Simulation summary

r²SCAN+U gives K2LiCeCl6 [P21/c] a site moments (Ce) of 0.99 μB.
r²SCAN gives La2Y [R-3m] a site moments (La) of 0.13 μB and a site moments (Y) of 0.39 μB.
r²SCAN+rVV10 predicts that LiEuBi [Pnma] has a site moments (Eu) of 6.92 μB and a site moments (Bi) of -0.06 μB.
r²SCAN gives BaSrAl [Cmcm] a site moments (Ba) of 0.07 μB, a site moments (Sr) of 0.03 μB and a site moments (Al) of 0.05 μB.
r²SCAN gives ZrCo5 [P6/mmm] a site moments (Zr) of -0.43 μB.
r²SCAN+U+rVV10 gives Mn5TiO12 [C2/m] a site moments (Ti) of 0.03 μB.
r²SCAN predicts that ZnMn4S8 [F-43m] has a site moments (Mn) of 3.45 μB.
r²SCAN+U predicts that Gd2Mo2O7 [I41/a] has a site moments (Gd) of 6.85 μB and a site moments (Mo) of 1.16 μB. In experiments on Gd2Mo2O7 (Fd-3m), the ordered moment is 5.7 μB (for Gd, 1.7 K, neutron powder diffraction). In experiments on Gd2Mo2O7 (pyrochlore, Fd-3m), the ordered moment is 1 μB (for Mo, saturation value, neutron diffraction).
r²SCAN gives EuPdTeO6 [P312] a site moments (Eu) of 6.29 μB and a site moments (Pd) of 0.35 μB.
r²SCAN+rVV10 gives Fr2NaEuI6 [Fm-3m] a site moments (Eu) of 6.43 μB and a site moments (I) of -0.06 μB.
r²SCAN+U predicts that AgPu2F8 [P-1] has a site moments (Pu) of 3.99 μB.
r²SCAN+rVV10 predicts that CeAg3Cl8 [R-3m] has a site moments (Ag) of 0.15 μB.
r²SCAN gives TiRuPtCu [Pmmm] a site moments (Ti) of -0.10 μB, a site moments (Ru) of 0.45 μB, a site moments (Pt) of 0.07 μB and a site moments (Cu) of 0.08 μB.
r²SCAN gives hexagonal GdCu5 a site moments (Gd) of 7.09 μB.
r²SCAN+rVV10 predicts that KAgNpBr6 [P-31c] has a site moments (Np) of 2.98 μB.
r²SCAN predicts that TiFe4Al8 [I4/mmm] has a site moments (Ti) of -0.86 μB and a site moments (Fe) of 1.88 μB.
r²SCAN gives Ni4PdPt [C2/m] a site moments (Pd) of 0.30 μB and a site moments (Pt) of 0.37 μB.
r²SCAN predicts that CoNi2IrAl4 [R-3m] has a site moments (Co) of 1.23 μB, a site moments (Ni) of 0.40 μB and a site moments (Ir) of 0.14 μB.
r²SCAN+rVV10 predicts that C8H10CuN8O6 [P-1] has a site moments (Cu) of 0.64 μB.
r²SCAN+U+rVV10 gives In4CrBr7 [C2/m] a site moments (Cr) of 3.28 μB.
r²SCAN predicts that Ba4Cu6F19 [I23] has a site moments (Cu) of 0.66 μB.
r²SCAN predicts that Nb3Fe8Sn [P3m1] has a site moments (Sn) of -0.03 μB.
r²SCAN+U+rVV10 predicts that RbLiVCl6 [P312] has a site moments (V) of 1.00 μB.
r²SCAN+U predicts that Na3CrF6 [P21/c] has a site moments (Cr) of 2.41 μB.
r²SCAN predicts that ScNi2Pd [P4/mmm] has a site moments (Sc) of -0.08 μB, a site moments (Ni) of 0.36 μB and a site moments (Pd) of 0.07 μB.
r²SCAN predicts that Mg2ZrNi [P4mm] has a site moments (Zr) of 0.16 μB and a site moments (Ni) of 0.11 μB.
r²SCAN+U predicts that Na2InVF6 [P1] has a site moments (V) of 1.53 μB.
r²SCAN gives Co2Ni5Pd2 [C2/m] a site moments (Co) of 2.10 μB and a site moments (Pd) of 0.28 μB.
r²SCAN predicts that LaMnAuGe2 [I-4m2] has a site moments (La) of 0.04 μB, a site moments (Mn) of 3.92 μB, a site moments (Au) of 0.04 μB and a site moments (Ge) of -0.05 μB.
r²SCAN+rVV10 gives Tl3U3SnS8 [R-3m] a site moments (U) of 2.13 μB.
r²SCAN predicts that AcNpN2F [P4/nmm] has a site moments (Np) of 2.41 μB.
r²SCAN gives Co3Al [Pm-3m] a site moments (Co) of 1.61 μB and a site moments (Al) of -0.06 μB.